DFT results

formula & symmetry & case & functional & remark & result & expt. \\
\hline
CaAlH₅ & P2₁/c, monoclinic & absolute temperature 300 K & r2SCAN & - & median free path (heat carriers) 32 nm; median speed (heat carriers) 3.6 km/s; median lifetime (heat carriers) 7.0 ps & - \\
LiTl₂AgSe₄ & I4̄, tetragonal & - & r2SCAN+rVV10 & - & electrons per atom (filled shells, Tl 6s) 1.2; band centre from the valence band top (filled shells, Tl 6s) -6.39 eV; electrons per atom (filled shells, Tl 6p) 1.5; electrons per atom (filled shells, Ag 4d) 9.8; band centre from the valence band top (filled shells, Ag 4d) -3.08 eV; electrons per atom (filled shells, Se 4p) 4.6 & - \\
Rb₂LiInH₆ & Fm3̄m, cubic & - & r2SCAN & - & mean electron mass 0.41 m_e & - \\
C₂₁H₁₄BrClN₂ & P1̄, triclinic & carbon vacancy defect (v_C), 2i site, fractional coordinates 0.44, 0.21, 0.17, in equilibrium with the competing phases the host would decompose into & r2SCAN+rVV10 with HSE06 band edges & further charges may be stable & formation energy with Fermi level at valence band top (charge +1) 1.06 eV; formation energy with Fermi level at valence band top (charge 0) 0.87 eV; formation energy with Fermi level at valence band top (charge -1) 5.13 eV & - \\
cubic BN & - & - & r2SCAN & - & energy above hull 59 meV/atom; cohesive energy 6.81 eV/atom; density 3.50 g/cm³ & cohesive energy 6.76 eV per atom (with the zero-point energy taken out), density 3.487 g/cm³ (c-BN, 298 K) \\
Rh4Zn3Sn & I4/mmm & - & r2SCAN+SOC & - & density of states within about 0.2 eV of the Fermi level 0.302 states/eV per atom & - \\
Nb₂V₄Si₃C₃ & C2/c, monoclinic & - & r2SCAN & - & energy of formation -0.59 eV/atom & - \\
Sr₂La₂CoFeO₈ & Pm, monoclinic & - & r2SCAN+U & - & field gradient Vzz (Co) 11.4 ×10²¹ V/m²; field gradient's asymmetry (Co) 0.44; quadrupole coupling size (Co) 115 MHz; highest NQR line (Co) 24.3 MHz; field gradient Vzz (Fe) 4.61 ×10²¹ V/m²; field gradient's asymmetry (Fe) 0.05 & - \\
Pb₄TiO₆ & Cc, monoclinic & - & HSE06 & - & calculated band gap 3.31 eV & - \\
Sr6Au2N & P21/c & - & r2SCAN & - & calculated band gap with spin-orbit coupling 0.00 eV & - \\
Cu8Co & I4/mmm & - & PBEsol & - & volume 11.2 Å³/atom & - \\
RhPtGe₂ & Pmn2₁, orthorhombic & - & mBEEF & doubtful: it includes the strain energy of another functional's geometry & energy of formation -0.68 eV/atom & - \\
Na₂C₂O₄N₈·3H₂O & C2, monoclinic & - & r2SCAN & - & electrons per atom (filled shells, H 1s) 0.4; band centre from the valence band top (filled shells, H 1s) -7.44 eV & - \\
Fe₂CoB₂ & P4/mbm, tetragonal & - & r2SCAN & - & permittivity at 633 nm (ε1) 1.5; permittivity at 633 nm (ε2) 20 & - \\
Ti₆SnBi₂ & P6̄2m, hexagonal & - & r2SCAN & - & absorption of a small sphere in water (400 to 700 nm) 17 μm²/μm³; absorption of a small sphere in water (700 to 1350 nm) 4.7 μm²/μm³ & - \\
K3SbS4 & Cmc21 & - & r2SCAN and r2SCAN+rVV10 & signs depend on the cell's orientation & electrons' part of the Pockels coefficient (r13) -3.38 pm/V; electrons' part of the Pockels coefficient (r51) -3.41 pm/V; electrons' part of the Pockels coefficient (r42) 2.60 pm/V; electrons' part of the Pockels coefficient (r23) 2.63 pm/V; electrons' part of the Pockels coefficient (r33) -0.51 pm/V & - \\
Ti₆Sn₂P(0001) surface & P6̄2m, hexagonal & outermost layer Ti₃Sn₂, subsurface Ti₃P & r2SCAN & - & work function 4.22 eV & - \\
BaHI & P4/nmm, tetragonal & absolute temperature 300 K & r2SCAN+rVV10 & - & lattice thermal conductivity 2.2 W/(m K); isotopically pure lattice thermal conductivity 2.2 W/(m K); lattice thermal conductivity in 100 nm grains 1.8 W/(m K); lattice thermal diffusivity 1.9 mm²/s; isochoric heat capacity 1.14 MJ/(m³ K); heat capacity weighted anharmonic linewidth percent of frequency 2.8 & - \\
Sc2Pt3Si5 & Cmc21 & - & r2SCAN & - & states at the Fermi level per eV per atom of its element (Sc 3d) 0.28; states at the Fermi level per eV per atom of its element (Pt 5d) 0.056; states at the Fermi level per eV per atom of its element (Si 3p) 0.11 & - \\
YVO₂(SeO₃)₂ & Aem2, orthorhombic & - & HSE06+D3 & - & net moment 0.00 μB/atom & - \\
Cu₂NiTi₃(PO₄)₆ & P1, triclinic & - & r2SCAN+U & - & electrons per atom (filled shells, P 3p) 1.0; band centre from the valence band top (filled shells, P 3p) -5.59 eV; electrons per atom (filled shells, O 2p) 5.0; band centre from the valence band top (filled shells, O 2p) -3.39 eV & - \\
HgIn₄P₄S & R3m, rhombohedral & - & r2SCAN+rVV10 & - & highest mode slope 6.0 cm-1/GPa; highest mode Gruneisen parameter 1.20; least Gruneisen parameter of modes from 50 cm-1 -1.6; bulk modulus 69 GPa & - \\
cubic MgAl₂O₄(110) with a D03-ordered Fe₃Al(110) overlayer & - & - & r2SCAN+rVV10 & - & shortest distance across 2.02 Å; interface dipole 1.24 eV & - \\
RbLi₄Ag₃Cl₁₂ & Im3̄, cubic & - & r2SCAN & - & nearest neighbours (Ag–Cl) 2.42 Å; nearest neighbours (Li–Cl) 2.57 Å; nearest neighbours (Rb–Cl) 3.45 Å & - \\